Simulation summary

With HSEsol, we obtain for hexagonal CdTe (at 8 GPa) a computed band gap of 2.01 eV. Measurements on CdTe (P63mc) find a band gap of 1.47 eV (film, UV-Vis absorption).
Calculations on SrMg6In6 in Immm with r2SCAN meta-GGA yield a plasma frequency of 4.70 eV, a rms Fermi velocity of 8.07 ×10⁵ m/s, a resistivity times mean free path of 19.1 ×10⁻¹⁶ Ω m², a lowest plasma frequency of 4.01 eV, a highest plasma frequency of 5.10 eV and a resistivity times mean free path along best axis of 16.3 ×10⁻¹⁶ Ω m².
Calculations on Sr2Al2O5 in Immm with G0W0+BSE yield a binding energy of the lowest direct exciton of 1.019 eV and a refractive index at 589 nm with excitons of 1.658.
With r2SCAN+rVV10, we obtain for tetragonal HgCdTe₂(100) [zincblende (110)] grown on rhombohedral AlF₃(01-12) a work of separation of 0.39 J/m², a shortest distance across of 2.30 Å and an interface dipole of -1.28 eV.
Calculations on the Co-Au-Zn compound CoAu₂Zn₈ in Immm with r2SCAN meta-GGA (remark: metallic, and in good metals electrons carry most of the heat) yield a bulk over shear modulus of 3.56, a longitudinal sound speed of 3.87 km/s, a transverse sound speed of 1.75 km/s, a mean sound speed of 1.97 km/s, a Debye temperature of 240 K and a minimum lattice thermal conductivity of 0.69 W/(m K).
Calculations on La₂CBr₂ in R-3m with r2SCAN+rVV10 yield an energy above hull of 155 meV/atom, a cohesive energy of 5.22 eV/atom and a density of 5.31 g/cm³.
With r2SCAN meta-GGA, we obtain for the Y-Sc-Zn compound YSc₃Zn₄ in P4/mmm a bulk modulus of 77 GPa.
Calculations on CsPt(SO₄)₂ in P-1 with r2SCAN meta-GGA yield an energy above hull of 4 meV/atom, a cohesive energy of 4.27 eV/atom, a density of 4.50 g/cm³ and a formation energy with spin-orbit coupling of -1.351 eV/atom.
Calculations on chalcopyrite CdGeP2 in I-42d with r2SCAN+SOC yield a undoped Seebeck coefficient (a, 900 K) of -362 μV/K and a undoped Seebeck coefficient (c, 900 K) of -325 μV/K.
With r2SCAN meta-GGA, we obtain for the gold gallium sulfide AuGaS₂ in Cc (remark: signs depend on the cell's orientation) a second-harmonic coefficient (d31) of -21.5 pm/V, a second-harmonic coefficient (d32) of 20.6 pm/V, a second-harmonic coefficient (d11) of -9.29 pm/V, a second-harmonic coefficient (d33) of 5.43 pm/V, a second-harmonic coefficient (d12) of 4.54 pm/V and a second-harmonic coefficient (d13) of -1.59 pm/V.
Calculations on bcc Na(110) grown on cubic Dy₂O₃(110) with r2SCAN+rVV10 yield a shortest distance across of 2.19 Å and an interface dipole of 1.12 eV.
Calculations on the lithium tin lead oxide Li₈SnPbO₈ in Amm2 with LDA+U yield a volume of 10.5 Å³ per atom.
Calculations on the barium palladium antimonide Ba₃Pd₂Sb₄ in C2/m with r2SCAN+rVV10 yield an elastic constant (C11) of 72.2 GPa, an elastic constant (C12) of 36.6 GPa, an elastic constant (C13) of 33.9 GPa, an elastic constant (C22) of 106 GPa, an elastic constant (C23) of 41.3 GPa and an elastic constant (C33) of 82.3 GPa.
With r2SCAN meta-GGA, we obtain for the Pd-Pt compound Pd₃Pt₇ in C2/m a log moment slope with log volume of 9.03 and a hydrostatic bulk modulus of 242 GPa.
Calculations on an O interstitial in Nb₆SbTe in Pm-3 with r2SCAN meta-GGA (remark: in a cell of 16 atoms) yield a binding energy of one added O atom of 2.21 eV and a volume that one added O atom takes up of 11.6 Å³.
With HSE06 hybrid DFT, we obtain for the In-Sn-Pb compound In₈SnPb in C2/m (-1.6% biaxial strain in the (010) plane) a density of states within about 0.2 eV of the Fermi level of 0.399 states/eV per atom and a mean in-plane stress, positive in tension of -0.864 GPa.
With r2SCAN with HSE06 band edges, we obtain for a Ta₃B₄ contact on Ge(111) (remark: this method failed its lab check) an electron barrier of 0.74 eV and a hole barrier of -0.09 eV.
Calculations on fcc Al(100) grown on orthorhombic CaTiO₃(010) with r2SCAN+rVV10 yield a shortest distance across of 1.82 Å and an interface dipole of 2.78 eV.
With r2SCAN+rVV10, we obtain for the cesium gadolinium telluride CsGdTe₄ in P4/nbm a highest phonon frequency of 179 cm-1, a mean phonon frequency of 89 cm-1, a Debye temperature of the mean phonon frequency of 171 K, a widest phonon gap of 34 cm-1, a zero point energy of 16.6 meV/atom and an isochoric specific heat at 298 K of 0.184 J/(g K).
With r2SCAN meta-GGA, we obtain for KAlSi3O8 in P-1 a bulk modulus of 64 GPa. Measurements on it find a bulk modulus of 55.4 GPa (microcline, 298 K, adiabatic, Voigt-Reuss-Hill average).
With r2SCAN+U, we obtain for the potassium titanium fluoride KTi₂F₇ in P2/m an elastic constant (C11) of 138 GPa, an elastic constant (C12) of 34.0 GPa, an elastic constant (C13) of 72.6 GPa, an elastic constant (C22) of 240 GPa, an elastic constant (C23) of 21.9 GPa and an elastic constant (C33) of 156 GPa.
Calculations on the zirconium iridium telluride Zr₇Ir₂Te₂ in Imm2 with r2SCAN meta-GGA yield a volume of 22.2 Å³ per atom.
With SCAN, we obtain for ordered Sn₀.₄Ge₀.₆Se₀.₄Te₀.₆ in R3m a computed band gap of 0.23 eV.
Calculations on a randomly mixed alloy of La₂Bi₀.₂₆₇Te₀.₇₃₃O₂ in I4/mmm with HSE06 hybrid DFT yield a computed band gap of 0.87 eV.
Calculations on Sr2NiMoO6 in I4/m (at 600 K) with r2SCAN+U yield a cubic forces at classical thermal displacements percent of harmonic of 21, a four phonon percent of heat carrying phonons scattering of 28 and a tunnelling percent of conductivity of 38.
With r2SCAN+rVV10, we obtain for the yttrium tin selenide Y₂SnSe₄ in Cmcm a gap slope with pressure of -59.6 meV/GPa, a computed gap slope with log volume of 3.23 eV, a computed least direct gap slope with log volume of 3.97 eV and a hydrostatic bulk modulus of 54.1 GPa.
With DFT (PBEsol), we obtain for the yttrium palladium silicide Y₂Pd₂Si in C2/m a volume of 19.6 Å³ per atom.
With r2SCAN meta-GGA, we obtain for the Hf-Ti-Zn compound Hf₂TiZn in P4/mmm a states at Fermi level with spin-orbit coupling of 0.85 per eV per atom and a cohesive energy with spin-orbit coupling of 4.65 eV/atom.
Calculations on ordered MnCoNiIn₀.₅Al₀.₅ in P-4m2 with r2SCAN meta-GGA yield a unscreened plasma energy of free electrons of 5.27 eV, a lowest plasmon of 15.10 eV, a sunlight absorbed by an opaque piece of 46 %, a daylight through a 10 nm film of 26 %, a width of hyperbolic range of 0.00 eV and a mean interband ε2 from 800 to 2500 nm of 9.2.
With HSE06+SOC, we obtain for electrons in LaCuSe2 in P21/c a Seebeck coefficient at 300 K (doping 1e+18 per cm³) of -389 μV/K, a Seebeck coefficient at 300 K (doping 1e+19 per cm³) of -201 μV/K, a Seebeck coefficient at 300 K (doping 1e+20 per cm³) of -75 μV/K and a Seebeck coefficient at 300 K (doping 1e+21 per cm³) of -38 μV/K.
With r2SCAN+rVV10, we obtain for the praseodymium bromide PrBr₂ in R3m an electron density of states mass of 3.9 m_e, an effective density of conduction states at 300 K of 1.9e+20 per cm³, a distance to the next conduction band of its spin of 2.03 eV, a distance to the conduction bottom of the other spin of 0.87 eV, a hole mass of 0.62 m_e and a hole density of states mass of 0.39 m_e.
With r2SCAN+U+rVV10, we obtain for the rubidium thallium titanium iodide RbTl₂TiI₆ in P1 a mean Bader charge (Rb) of 0.82 e, a mean Bader charge (Tl) of 0.62 e, a mean Bader charge (Ti) of 1.67 e and a mean Bader charge (I) of -0.62 e.